Computed values

- CsKLiP in R3m, No. 160: r2SCAN+rVV10 (remark: doubtful: it relaxed to a cell whose proportions differ from the given one's by over 8%) enthalpy of formation -0.41 eV per atom
- CdZn<sub>3</sub>Se<sub>2</sub>Te<sub>2</sub> in Pm, No. 6, biaxially strained by -2.4% in the (010) plane: HSE06 lowest zone-centre optic mode frequency (negative when imaginary) 39.70 cm-1
- Zr<sub>2</sub>Rh<sub>5</sub>Sn in Pbam, No. 55: r2SCAN imaginary part of the dielectric constant due to interband transitions at 3 eV 25, imaginary part of the dielectric constant due to interband transitions at 5 eV 11
- NaBNH<sub>5</sub> in Pbca, No. 61: r2SCAN+rVV10 cell volume per atom 8.8 A^3/atom; vs lab value: volume = 9.50 Å³/atom (173 K, diffraction)
- melt-quenched amorphous La<sub>20.2</sub>Si<sub>9.9</sub>Al<sub>8</sub>O<sub>62</sub>: r2SCAN with HSE06's shift (remark: a learned potential made the glass) computed Tauc-plot optical bandgap 5.827 eV, n(633 nm) 1.856
- SrO(100) with a ScAl<sub>3</sub>(100) overlayer: r2SCAN+rVV10 (remark: this method failed a lab check: work of separation) work of separation (WoS) 0.870 J m⁻²
- CdZnTeSe in R3m, No. 160, (11-20) slab: r2SCAN+rVV10 VBM depth below vacuum 5.67 eV
- Mg<sub>3</sub>In<sub>2</sub>Ga<sub>2</sub> in P-1, No. 2: r2SCAN number of 4p electrons per gallium atom in filled states 2.4, E<sub>F</sub>-referenced center of mass of the occupied Ga 4p partial DOS -3.17 eV
- monoclinic Na3La2UTe6 in C2/m: r2SCAN+rVV10 energy offset ΔE to the next same-spin valence band 0.00 eV
- Pt<sub>9</sub>InGa<sub>2</sub> in P4/mmm, No. 123: r2SCAN number of 5d electrons per platinum atom in filled states 8.9, E<sub>F</sub>-referenced center of mass of the occupied Pt 5d partial DOS -3.33 eV, number of 5s electrons per indium atom in filled states 1.2, E<sub>F</sub>-referenced center of mass of the occupied In 5s partial DOS -6.34 eV, number of 5p electrons per indium atom in filled states 2.1, E<sub>F</sub>-referenced center of mass of the occupied In 5p partial DOS -4.74 eV
- Pd<sub>2</sub>AgGa in P4/mmm, No. 123: r2SCAN with the coupling to phonons γ (r2SCAN) 3.20 mJ/(mol K²)
- La<sub>2</sub>Ni<sub>4</sub>ZnSb<sub>3</sub> in P-4m2, No. 115: r2SCAN colour parameter L* 73, colour parameter a* -4, b* value 6, chroma (C*<sub>ab</sub>) 8
- La<sub>4</sub>Ag<sub>2</sub>N in P2<sub>1</sub>/m, No. 11: r2SCAN first-neighbor distance r(La–N) 2.29 Å, first-neighbor distance r(La–Ag) 3.13 Å
- MgCuBi in P6<sub>3</sub>mc, No. 186: r2SCAN imaginary part of the dielectric constant due to interband transitions at 0.5 eV 2.4, imaginary part of the dielectric constant due to interband transitions at 0.75 eV 4.1, imaginary part of the dielectric constant due to interband transitions at 1 eV 9.7, imaginary part of the dielectric constant due to interband transitions at 1.25 eV 20, imaginary part of the dielectric constant due to interband transitions at 1.5 eV 22, imaginary part of the dielectric constant due to interband transitions at 2 eV 27
- Zr<sub>3</sub>Pd<sub>4</sub>Bi<sub>2</sub>Sb<sub>2</sub> in I-42m, No. 121: r2SCAN first-neighbor distance r(Zr–Pd) 2.66 Å, first-neighbor distance r(Pd–Bi) 2.75 Å, first-neighbor distance r(Pd–Sb) 2.77 Å
- Zr<sub>2</sub>PtGa<sub>8</sub> in P4/mmm, No. 123: r2SCAN modulus of elasticity in shear 42.2 GPa, Young's modulus 112 GPa, ν 0.33, mass density 8.19 g/cm³, incompressibility K 110 GPa, universal anisotropy factor A<sub>U</sub> 0.09
- LiInGe<sub>2</sub>O<sub>6</sub> in C2/c, No. 15: r2SCAN CBM effective mass 0.36 m₀
- SrTiNiP<sub>2</sub> in I-4m2, No. 119: r2SCAN cell volume per atom 18.8 A^3/atom
- PuGa<sub>3</sub> in Pm-3m, No. 221: LDA B<sub>0</sub> 97 GPa
- SrCa2LaNi in P4/mmm, -2.25% biaxial strain in the (100) plane, other dimensions held: r2SCAN lowest zone-centre optic mode frequency (negative when imaginary) 50.21 cm-1
- InSnAsSe in P3m1: r2SCAN+rVV10 electron effective mass in the ab plane 0.20 m₀, electron mass parallel to the c-axis 0.080 m₀
- Hf<sub>6</sub>CoTe<sub>2</sub> in P-62m, No. 189: r2SCAN number of 5p electrons per tellurium atom in filled states 4.1, E<sub>F</sub>-referenced center of mass of the occupied Te 5p partial DOS -5.52 eV
- Sr<sub>2</sub>(SO<sub>3</sub>)(SO<sub>4</sub>) in Cm, No. 8: r2SCAN m<sub>h</sub>* (14° from a*) 9.7 m₀, m<sub>h</sub>* (∥ b) 16 m₀, hole effective mass at 14 degrees from the crystallographic c direction 26 m₀
- 9R-ZnS: PBEsol direction-averaged hole mass m<sub>h</sub> (harmonic mean) 0.430 m₀, G<sub>VRH</sub> 34.32 GPa, Young's modulus E in the Hill approximation 89.89 GPa, elastic stiffness constant C<sub>11</sub> 127.9 GPa, elastic stiffness constant C<sub>12</sub> 59.54 GPa; vs lab value: ZnS (F-43m): shear modulus = 31.5 GPa (295 K, Voigt-Reuss-Hill average of measured elastic constants); ZnS (phase not stated): hole mass = 0.58 m_e (300 K, zincblende and wurtzite not distinguished), Young's modulus = 74.5 GPa (FLIR grade)
- Mo2(PO4)3 in P1: r2SCAN+U effective density of states in the valence band at 300 K 1.9e+20 cm^-3, energy offset ΔE to the next same-spin valence band 0.05 eV, separation of the valence-band edges of the two spin channels 1.47 eV
- Zn<sub>2</sub>MnTa<sub>2</sub>O<sub>8</sub> in C2/c, No. 15: r2SCAN+U computed band gap 3.24 eV
- FeH<sub>3</sub>C<sub>4</sub>PO<sub>4</sub> in Cc, No. 9: HSE06 computed band gap 4.82 eV
- TmBi<sub>2</sub>O<sub>4</sub>I in P4/mmm, No. 123, 300 K: r2SCAN size of cubic forces relative to harmonic forces in per cent for classical thermal motion 15, four-phonon percentage of the total scattering rate of heat-carrying phonons 10, wave-like tunneling share of κ<sub>L</sub> in percent 4
- monoclinic Sc<sub>2</sub>O<sub>3</sub>, sulfur on the oxygen site, site 2a: 0 0 0: r2SCAN with HSE06 band edges (remark: further charges may be stable) transition level (+4/+2) above E<sub>v</sub> 0.67 eV, transition level (+4/+2) below E<sub>c</sub> 4.56 eV, transition level (+2/0) above E<sub>v</sub> 1.20 eV, transition level (+2/0) below E<sub>c</sub> 4.03 eV
- Ca<sub>3</sub>ZrSi<sub>2</sub>O<sub>9</sub> in P2<sub>1</sub>/c, No. 14, cobalt on the zirconium site: r2SCAN with HSE06 band edges unpaired electron number in the q = +1 state 2, unpaired electron number in the q = -1 state 4, unpaired electron number in the q = -2 state 3, unpaired electron number in the q = -3 state 2
- C<sub>8</sub>H<sub>7</sub>ClO<sub>2</sub>S in P2<sub>1</sub>/c, No. 14: r2SCAN+rVV10 number of 2p electrons per carbon atom in filled states 2.7, occupied C 2p band center relative to the valence band maximum -5.41 eV, number of 1s electrons per hydrogen atom in filled states 0.6, occupied H 1s band center relative to the valence band maximum -6.51 eV, number of 2p electrons per oxygen atom in filled states 4.5, occupied O 2p band center relative to the valence band maximum -5.36 eV
- AcFeN<sub>3</sub> in C2/m, No. 12: r2SCAN formation energy relative to the convex hull 163 meV per atom, energy of cohesion 5.10 eV per atom, mass density 6.33 g/cm³, SOC-corrected formation energy -0.589 eV per atom